First-principles data

We ran r2SCAN+rVV10 on monolayer GeSe on TiC(100) (remark: the sheet didn't stay whole) and found that its unrelaxed work of separation W_sep is 0.847 J m⁻², its interface distance d is 2.85 Å, its contact work function is 4.64 eV and its E_vac(with sheet) − E_vac(without sheet) is 0.362 eV. We ran DFT (r2SCAN) on Pd5 Pt4 Si4 (#87) and found that its worst-axis resistivity scaling figure of merit ρ_0 × λ is 28.1 ×10⁻¹⁶ Ω m². We ran r2SCAN+rVV10 on 1T-NbS2 (#164) and found that its density of states at the Fermi level is 0.64 per eV per atom. We ran DFT (r2SCAN) on Ga1 Mg2 O6 Sb1 (#146) and found that its frequency of the most intense IR-active phonon is 501 cm^-1, its intensity of the strongest IR band is 1462 km/mol, its total integrated IR intensity is 6874 km/mol and its maximum polar-mode LO frequency ω_LO is 753 cm^-1. When B2 K2 Np1 O6 (#166) is calculated with DFT (r2SCAN), the E(VB) − E(VB−1) in the spin channel of the valence-band maximum is 0.00 eV. When NiAs-type NbS (at a pressure of 7.5 GPa) is calculated with HSE12s, the density of electronic states g(E) within roughly 0.2 eV on either side of the Fermi level is 0.521 states/eV per atom and the mean magnitude of the group velocity on the Fermi surface is 6.813 10⁵ m/s. When Al1 Pt2 Sb1 Zr2 (#122) (at T = 300 K) is calculated with DFT (r2SCAN), the intragrain lattice thermal conductivity along a for a grain size of 100 nm is 6.2 W m⁻¹ K⁻¹, the κ_L along b in a single 100 nm grain is 6.2 W m⁻¹ K⁻¹ and the c-axis κ_ph within one 100 nm crystallite is 5.8 W m⁻¹ K⁻¹. When Bi1 Sc2 Te1 (#160) is calculated with r2SCAN+rVV10, the 5s orbital population per Te atom (occupied states) is 1.7, the barycentre of the filled part of the Te 5s band referenced to the Fermi energy is -12.38 eV, the 5p orbital population per Te atom (occupied states) is 4.7 and the barycentre of the filled part of the Te 5p band referenced to the Fermi energy is -4.05 eV. As measured, Ba2BiInSe5 (Cmc21) has a band gap of 1.4 eV. We ran HSEsol on Ba2BiInSe5 (Cmc21) and found that its calculated E_gap is 1.74 eV. When Ca5Bi3F (I4/mcm) is calculated with r2SCAN+rVV10, the elastic constant C11 is 72.8 GPa, the elastic constant C12 is 21.3 GPa, the elastic constant C13 is 27.4 GPa, the elastic constant C33 is 67.5 GPa, the elastic constant C44 is 27.2 GPa and the elastic constant C66 is 36.1 GPa. In the lab, unstrained NbSe2 (P63/mmc) shows a band gap of 0 eV (a metal, no gap). We ran BEEF-vdW on 1T-NbSe2 (P-3m1) (+5.4% shear strain between [11-20] and [0001]) and found that its calculated E_gap is 0.00 eV. When Ga2Te5 (Cc) is calculated with r2SCAN + SOC (remark: The undoped crystal's own electrons and holes change the coefficient by 10 μV/K or more up to 10¹⁹ per cm³ at 900 K, and the second set's often at heavier doping and lower temperature too. Those values hang on the gap, and on giving electrons and holes the same relaxation time. r2SCAN usually makes a gap too narrow. HSE06 gives these bands a gap of 1.11 eV), the intrinsic thermopower along the most conductive direction at 600 K is -317 μV K⁻¹, the intrinsic thermopower along the most conductive direction at 900 K is -226 μV K⁻¹, the intrinsic Seebeck coefficient along the second most conductive axis at 600 K is 180 μV K⁻¹, the intrinsic Seebeck coefficient along the second most conductive axis at 900 K is 159 μV K⁻¹, the Seebeck coefficient α without doping (third most conductive axis, T = 600 K) is 232 μV K⁻¹ and the Seebeck coefficient α without doping (third most conductive axis, T = 900 K) is 158 μV K⁻¹. We ran r2SCAN with HSE06 band edges on Mg replacing Li (Mg_Li) in Li5 O6 Re1 (#12) (4g site at (0, 0.32, 0)) (remark: further charges may be stable; Its formation energy is below zero at every Fermi level, so either the crystal takes up this defect in bulk, or a competing phase that would limit it isn't listed) and found that its E_ZPL (hole capture, initial charge 0) is 2.68 eV, its reorganisation energy λ for hole capture by a centre of charge 0 is 0.87 eV, its average vibrational quantum for hole capture by a center of charge 0 is 82 meV, its lower limit of the Huang-Rhys parameter for hole capture at q = 0 is 10.7, its classical energy barrier for hole capture by multiphonon emission at charge 0 is 0.94 eV and its emission peak energy for radiative hole capture in charge state 0 is 1.81 eV. We ran DFT (r2SCAN) on Lu3 Pd5 (#63) and found that its NN Lu–Pd separation is 2.74 Å and its shortest Pd–Pd distance is 2.77 Å. When a-(HfO2)0.742(Al2O3)0.182(Y2O3)0.075 is calculated with r2SCAN+rVV10 (remark: a learned potential made the glass), the material density is 7.442 g/cm³, the Young modulus is 145.000 GPa, the avg. CN of cations is 5.860, the average bond length d_avg is 2.062 Å and the formation energy is -3.616 eV/atom. When Bi1 Cr2 Ga1 S6 (#11) (at T = 600 K) is calculated with DFT (r2SCAN), the lattice thermal conductivity (κ_l) along [100] is 1.2 W m⁻¹ K⁻¹, the lattice thermal conductivity along the b axis is 6.5 W m⁻¹ K⁻¹ and the κ_lat (c axis) is 1.5 W m⁻¹ K⁻¹.